Within hybrid DFT (HSE06), Ti2Pt2NiCuAl2 (space group P-4m2) (at 10 GPa) (remark: without LO-TO splitting) is found to have a highest phonon wavenumber at q = 0 (without LO–TO splitting) of 375 cm⁻¹.

MgCrF₆ (space group R3̄) was studied in DFT-PBEsol (remark: without LO-TO splitting), where its highest phonon wavenumber at q = 0 (without LO–TO splitting) equals 650 cm⁻¹.

Within r2SCAN+D3(BJ)-ATM, NaCaAt3 (space group P63/mmc) (at 3 GPa) (remark: without LO-TO splitting) is found to have a highest phonon wavenumber at q = 0 (without LO–TO splitting) of 279 cm⁻¹.

RuCo2AgCu4 (space group R-3m) was studied in SevenNet-0 (machine-learned potential) (remark: without LO-TO splitting), where its highest phonon wavenumber at q = 0 (without LO–TO splitting) equals 201 cm⁻¹.

LuMgNO (space group P4/mmm) was studied in PET-OMat-S (machine-learned potential) (remark: without LO-TO splitting), where its highest phonon wavenumber at q = 0 (without LO–TO splitting) equals 517 cm⁻¹.

Within DFT (r2SCAN), Mg2Cd3Se3Te2 (space group R3m) (-1.2% uniaxial strain along [0001]) (remark: without LO-TO splitting) is found to have a highest phonon wavenumber at q = 0 (without LO–TO splitting) of 317 cm⁻¹.

U₂PN₂ (space group I4/mmm) was studied in DFT-PBEsol (remark: without LO-TO splitting), where its highest phonon wavenumber at q = 0 (without LO–TO splitting) equals 577 cm⁻¹.

Within DFT (r2SCAN), manganese aluminum boride MAB phase ((001) biaxial strain, ε = +3%) (remark: without LO-TO splitting) is found to have a highest phonon wavenumber at q = 0 (without LO–TO splitting) of 836 cm⁻¹.

Within DFT-PBEsol, Y₂GaAl₄Si (space group Amm2) (remark: without LO-TO splitting) is found to have a highest phonon wavenumber at q = 0 (without LO–TO splitting) of 326 cm⁻¹.

BeZn2Te3 (space group P3m1) (at 0.5 GPa) was studied in HSEsol (remark: without LO-TO splitting), where its highest phonon wavenumber at q = 0 (without LO–TO splitting) equals 485 cm⁻¹.

Ti₂Pb (space group P6₃/mmc) was studied in DFT-PBEsol (remark: without LO-TO splitting), where its highest phonon wavenumber at q = 0 (without LO–TO splitting) equals 265 cm⁻¹.

Bi₆TeO₁₂ (space group R3̄) was studied in DFT-PBEsol (remark: without LO-TO splitting), where its highest phonon wavenumber at q = 0 (without LO–TO splitting) equals 660 cm⁻¹.

Measurements on CaIrO3 (Cmcm) find a highest zone-centre phonon of 712 cm⁻¹ (powder, Raman spectroscopy). CaIrO3 (space group Pnma) was studied in DFT (r2SCAN) (remark: without LO-TO splitting), where its highest phonon wavenumber at q = 0 (without LO–TO splitting) equals 613 cm⁻¹.

stannite Cu2HgSnSe4 (space group I-42m) was studied in GAM (remark: without LO-TO splitting), where its highest phonon wavenumber at q = 0 (without LO–TO splitting) equals 202 cm⁻¹.

Within MACE-MPA-0 (machine-learned potential), GaGe2Sb (space group I-42d) (at 6 GPa) (remark: without LO-TO splitting) is found to have a highest phonon wavenumber at q = 0 (without LO–TO splitting) of 293 cm⁻¹.

SiH3I (space group Pmn21) (on the lattice of SiH3Br) was studied in HSE06+D3 (remark: without LO-TO splitting), where its highest phonon wavenumber at q = 0 (without LO–TO splitting) equals 2272 cm⁻¹.

Within DFT (r2SCAN), Li₄ZrS₄ (space group I4̄2m) (remark: without LO-TO splitting) is found to have a highest phonon wavenumber at q = 0 (without LO–TO splitting) of 460 cm⁻¹.

ZrSnPtS6 (space group P3m1) (+0.75% shear strain between [1-100] and [0001]) was studied in rVV10 (remark: without LO-TO splitting), where its highest phonon wavenumber at q = 0 (without LO–TO splitting) equals 339 cm⁻¹.

SrMoS₄ (space group I4₁/amd) was studied in PET-OMAD-S (machine-learned potential) (remark: without LO-TO splitting), where its highest phonon wavenumber at q = 0 (without LO–TO splitting) equals 497 cm⁻¹.

Nb2ZnC (space group P63/mmc) (+2% biaxial strain in the (10-10) plane, other dimensions held) was studied in PET-OMat-S (machine-learned potential) (remark: without LO-TO splitting), where its highest phonon wavenumber at q = 0 (without LO–TO splitting) equals 634 cm⁻¹.

CaZn2PI3 (space group Pm) was studied in PET-OMAD-S+D3(BJ) (machine-learned potential) (remark: without LO-TO splitting), where its highest phonon wavenumber at q = 0 (without LO–TO splitting) equals 391 cm⁻¹.

TaMn4Os (space group F-43m) was studied in DFT-PBEsol (remark: without LO-TO splitting), where its highest phonon wavenumber at q = 0 (without LO–TO splitting) equals 315 cm⁻¹.

Ba2MnTeO6 (space group Fm-3m) (+1.5% biaxial strain in the (001) plane) was studied in DFT-PBEsol (remark: not the ground state; without LO-TO splitting), where its highest phonon wavenumber at q = 0 (without LO–TO splitting) equals 550 cm⁻¹.

Within DFT (r2SCAN), Cd₃BeS₄ (space group I4̄2m) (remark: without LO-TO splitting) is found to have a highest phonon wavenumber at q = 0 (without LO–TO splitting) of 484 cm⁻¹.

CdSiN₂ (space group I4̄2d) (10 GPa) was studied in DFT (LDA) (remark: without LO-TO splitting), where its highest phonon wavenumber at q = 0 (without LO–TO splitting) equals 959 cm⁻¹.

Within DFT-PBEsol, TiSeTe (space group F4̄3m) (remark: without LO-TO splitting) is found to have a highest phonon wavenumber at q = 0 (without LO–TO splitting) of 276 cm⁻¹.

Within DFT-PBEsol, Ge₂SSeTe₂ (space group Imm2) (remark: without LO-TO splitting) is found to have a highest phonon wavenumber at q = 0 (without LO–TO splitting) of 243 cm⁻¹.

HgZnSeS (space group Cc) (under uniaxial strain of -1.2% in the [010] direction) was studied in MACE-MPA-0 (machine-learned potential) (remark: without LO-TO splitting), where its highest phonon wavenumber at q = 0 (without LO–TO splitting) equals 270 cm⁻¹.

Within DFT-PBEsol, SrSnWO6 (space group P312) (remark: without LO-TO splitting) is found to have a highest phonon wavenumber at q = 0 (without LO–TO splitting) of 764 cm⁻¹.

Sr₄NBiO (space group I4mm) was studied in DFT (r2SCAN) (remark: without LO-TO splitting), where its highest phonon wavenumber at q = 0 (without LO–TO splitting) equals 379 cm⁻¹.

Within DFT-PBEsol, Hf5NbRu6 (space group Immm) (remark: without LO-TO splitting) is found to have a highest phonon wavenumber at q = 0 (without LO–TO splitting) of 215 cm⁻¹.

Within r2SCAN+U, orthorhombic FeAlO₃ (remark: without LO-TO splitting) is found to have a highest phonon wavenumber at q = 0 (without LO–TO splitting) of 821 cm⁻¹.